r2SCAN+D4 run on O7SeTe2 (Pnma) finished: net spin moment = 0.0 μ_B/atom
DFT (r2SCAN) run on AlCaLuO4 (I4mm) finished: D_calc = 6.63 g/cm³, energy relative to competing phases = 41 meV per atom, atomization energy per atom = 6.50 eV/atom
DFT (r2SCAN) run on GdMnSi (P4/nmm) finished: D_calc = 6.77 g/cm³, energy relative to competing phases = -35 meV per atom, atomization energy per atom = 4.62 eV/atom, electronic DOS g(EF) = 0.37 per eV per atom
MACE-MPA-0 (machine-learned potential) run on beta-CoGa finished: bulk modulus B = 178 GPa
DFT-PBE run on ordered Sc0.5In0.5N (R3m) finished: formation energy = -0.8 eV/atom
DFT-PBEsol run on LaCuSi (P63/mmc) finished: cell volume per atom = 21 Å³ per atom [experimental value: volume 21.41 Å³/atom (diffraction)]
DFT (r2SCAN) run on wolframite-type MgO4W (P2/c) finished: net spin moment = 0.0 μ_B/atom
DFT-PBEsol run on AsGa3P2 (P3m1) finished: polycrystalline shear modulus in the Voigt-Reuss-Hill approximation = 49.79 GPa, Hill-averaged Young's modulus = 123.6 GPa, elastic stiffness constant C11 = 154.7 GPa, elastic stiffness constant C12 = 47.01 GPa, elastic stiffness constant C13 = 37.28 GPa
DFT (r2SCAN) run on WMoNi6 (P4/mmm) finished: formation energy = 0.0 eV/atom
r2SCAN+rVV10 run on AgGaSiTe4 (I-4) finished: D_calc = 5.62 g/cm³, energy relative to competing phases = -12 meV per atom, atomization energy per atom = 3.22 eV/atom
r2SCAN+U run on monoclinic MnO6V2, gap: HSE06, wavelength: 589, thickness: 500 finished: calculated Kane parameter Ep for the transition across the lowest direct bandgap = 0.12 eV
PBE+D3 run on MgAl2SnO6 (P-3m1), -3% biaxial strain in the (0001) plane finished: calculated smallest direct gap = 0.257 eV
PET-OMAD-S (machine-learned potential) run on Al3Cu (R-3m) finished: wavenumber of the lowest-lying optical phonon at the Brillouin zone centre (negative if imaginary) = 103.1 cm⁻¹
r2SCAN+U run on Ni5O8Zn (P1) finished: cell volume per atom = 10 Å³ per atom
DFT (r2SCAN) run on Ge2PPd6 (P-62m) finished: cell volume per atom = 15 Å³ per atom
hybrid DFT (HSE06) run on CsTaSeF4 (Ama2) finished: calculated band-gap energy = 2.4 eV
r2SCAN+rVV10 run on BaSb3Sr (Imm2) finished: net spin moment = 0.0 μ_B/atom
r2SCAN+D4 run on ClHfN (P4/nmm) finished: D_calc = 5.52 g/cm³
DFT (r2SCAN) run on Ca2LiO4Tl (I4/mmm) finished: formation energy = -2.2 eV/atom
DD-r2SCANH with spin-orbit coupling run on BiHfO6Sb (P312) finished: calculated band-gap energy = 3.7 eV
r2SCAN+rVV10 run on BiK2Tl (Fm-3m) finished: G = 12.1 GPa, E = 30.2 GPa
r2SCAN+rVV10 run on UNTe (P4/nmm) finished: D_calc = 10.31 g/cm³, energy relative to competing phases = -61 meV per atom, atomization energy per atom = 5.89 eV/atom, electronic DOS g(EF) = 0.46 per eV per atom [experimental value: density 10.24 g/cm³ (PbFCl type, measured directly, not X-ray density, direct density measurement)]
MS2 run on hexagonal Li3P, (0001) biaxial strain, ε = -1% finished: cell volume per atom = 14 Å³ per atom [experimental value: unstrained Li3P (P63/mmc): volume 14.63 Å³/atom (167 K, diffraction)]
GFN1-xTB (tight binding) run on wurtzite BP (P63mc), at 1.5 GPa finished: wavenumber of the lowest-lying optical phonon at the Brillouin zone centre (negative if imaginary) = 190.8 cm⁻¹
MACE-MPA-0 (machine-learned potential) run on Ta2WN3 (P-6) finished: elastic stiffness constant C11 = 319.9 GPa, elastic stiffness constant C12 = 393.8 GPa, elastic stiffness constant C13 = 230.0 GPa, elastic stiffness constant C33 = 476.2 GPa, elastic stiffness constant C44 = 78.52 GPa
DFT-PBEsol run on Al3NP2 (P3m1), +1.6% biaxial strain in the (11-20) plane, other dimensions held finished: E_strain = 6.383 meV per atom, average in-plane stress (σxx + σyy)/2 (tensile > 0) = 3.746 GPa
DFT (r2SCAN) run on RaNi12B6 (R-3m), (11-20) surface, no spin finished: γ_surf = 2.0 J/m2
DFT-PBEsol run on HPt3Y (P63/mmc) finished: calculated band-gap energy = 0.0 eV
PET-MAD-S 1.6 (machine-learned potential) run on CN2Nb2Ta (P-6m2) finished: wavenumber of the lowest-lying optical phonon at the Brillouin zone centre (negative if imaginary) = 127.1 cm⁻¹
MACE-MPA-0 (machine-learned potential) run on CCaO (I4mm) (remark: without LO-TO splitting) finished: highest optical phonon frequency at Γ = 1442 cm⁻¹
DFT (r2SCAN) run on N3NaZr2 (Cm) (remark: without LO-TO splitting) finished: highest optical phonon frequency at Γ = 650 cm⁻¹
DFT (r2SCAN) run on Ge6Ir2Pt2S7 (Cmc21) finished: formation energy = -0.6 eV/atom